First-principles data

crystal  space group  case  experimental value  theory  remark  result
triclinic Sr₅Bi₃O₁₂  P-1  -  -  r2SCAN meta-GGA  -  average volume per atom 15 Å³ per atom
cubic Fr₂PtI₆  Fm-3m  -  -  r2SCAN+rVV10  -  energy above hull (E_hull) 0.0 meV per atom; ρ 6.24 g/cm³; E_form (SOC) -0.932 eV atom⁻¹
ZrMo₂/4H-SiC (000-1) interface  -  -  -  r2SCAN meta-GGA  -  specific interface energy γi 0.51 J/m2
GdCuMnGe2  I-4m2  -1.2% biaxial strain in the (100) plane  -  DFT (PBEsol)  -  minimum optical phonon frequency ω_min at the Γ point (imaginary modes negative) 104.4 cm⁻¹
rhombohedral Ta₃V₃Sb₂  R32  -  -  r2SCAN meta-GGA  -  Ta 5d partial density of states at the Fermi level per eV per Ta atom 0.30; V 3d partial density of states at the Fermi level per eV per V atom 0.68; Sb 5s partial density of states at the Fermi level per eV per Sb atom 0.002; Sb 5p partial density of states at the Fermi level per eV per Sb atom 0.018
andalusite-type Al₂GeO₅(101) slab  -  O termination above O and AlGe, from the bulk band edges  -  HSE06 hybrid DFT  -  surface electron affinity 3.2 eV
monoclinic PbTi₃O₇  P2₁/m  Tl replacing Pb, optimal growth conditions for forming the defect  -  r2SCAN with HSE06 band edges  -  formation energy E_f of the defect with charge +1 for a Fermi level at the top of the valence band -0.54 eV; formation energy E_f of the defect with charge 0 for a Fermi level at the top of the valence band 0.94 eV; formation energy E_f of the defect with charge -1 for a Fermi level at the top of the valence band 2.11 eV
tetragonal CaZn₂In  P4/mmm  using the CaAu₂In cell parameters  -  r2SCAN meta-GGA  -  basal-plane ρλ 9.006 10⁻¹⁶ Ω m²; ρλ along the c-axis 7.970 10⁻¹⁶ Ω m²
orthorhombic Pr₂NiO₄  Cmce  -  -  r2SCAN+U  -  Pugh ratio (K/G) 2.02; P-wave velocity VP 5.87 km/s; transverse speed of sound 3.21 km/s; average sound velocity 3.58 km/s; Debye temperature (ΘD) 449 K; minimum phonon thermal conductivity 1.2 W/mK
tetragonal SrCuSn₃  I4mm  using the SrCuGe₃ cell parameters  -  OFR2  -  average DOS within approximately ±0.2 eV of the Fermi level 0.182 states/eV per atom
Li2SrP2  I4/mmm  -  -  LAK  -  ρ 2.90 g/cm³; energy above the lowest-energy combination of other phases -10 meV per atom
cubic Sr₂FeCrSe₆  Fm-3m  -  -  PET-OMat-S (machine-learned potential)  -  bulk modulus B 45 GPa
CaF2  Fm-3m  Y on Ca's site next to Y on Ca's site  -  HSE06 hybrid DFT  the host may rearrange around Y_Ca–Y_Ca(0); the host may rearrange around Y_Ca–Y_Ca(-1)  (0/-) defect level above the top of the valence band 8.70 eV; (0/-) defect level below the bottom of the conduction band 0.75 eV
Ir5CuAl4  P4/mmm  (110) surface, 6.3 Å film  -  DFT-LDA  doubtful: it includes the strain energy of another functional's geometry  E_surf 2.8 J/m2
orthorhombic Ba₂GeS₄  Pnma  -  -  r2SCAN+rVV10  -  Pugh ratio (K/G) 2.69; P-wave velocity VP 3.71 km/s; transverse speed of sound 1.85 km/s; average sound velocity 2.07 km/s; Debye temperature (ΘD) 206 K; minimum phonon thermal conductivity 0.46 W/mK
tetragonal Cs₃Ca₂I₂Br₅  I4/mmm  -  -  HSE06 hybrid DFT  -  calculated VBM–CBM gap 5.3 eV
triclinic C₁₈H₂₄CdN₁₀O₆  P-1  -  -  r2SCAN+rVV10  -  Vzz(Cd) 10.5 ×10²¹ V/m²; Cd quadrupolar asymmetry parameter ηQ 0.48
monoclinic La₄Sn₂Si  C2/m  -  -  r2SCAN meta-GGA  -  net spin magnetisation including spin-orbit coupling 1.33 μB per formula unit
tetragonal BaCu₂O₂  I4₁/amd  Mn replacing Cu, on 1 of 12 sublattice sites  -  AM05  doubtful: it includes the strain energy of another functional's geometry  substitution energy E_sub 0.3 eV
orthorhombic Sr₃SbP  Pnma  -  -  r2SCAN+rVV10 shifted to the HSE06 gap  -  refractive index in the long-wavelength limit 2.72; electronic part of the relative permittivity (εel) 7.39; RI at 589 nm 3.50; Δn(λ → ∞) 0.068; birefringence at 589 nm 0.230; photon energy hν at the 1 per micron onset of direct absorption 1.77 eV
orthorhombic YFeO3  Pnma  -  volume = 11.19 Å³/atom (diffraction)  optB86b-vdW  -  average volume per atom 11 Å³ per atom
Sr8AuBi5  I-4  -  -  r2SCAN+rVV10  -  me* 2.40 mₑ
Rb6OBr4  R-3c  holes  -  HSE06+SOC  The holes are so heavy that they may hop rather than move in bands, which the calculation assumes  thermoelectric power (TEP) at 600 K with doping of 1e+18 per cubic centimetre 816 uV/K; thermoelectric power (TEP) at 600 K with doping of 1e+19 per cubic centimetre 617 uV/K; thermoelectric power (TEP) at 600 K with doping of 1e+20 per cubic centimetre 418 uV/K; thermoelectric power (TEP) at 600 K with doping of 1e+21 per cubic centimetre 216 uV/K
HfZr2Se3Te3  -  Sb substituting for Te (site 3 of 3) in a sheet, 1 in 9  -  r2SCAN+SOC  doubtful: it includes the strain energy of another functional's geometry  substitution energy E_sub 1.6 eV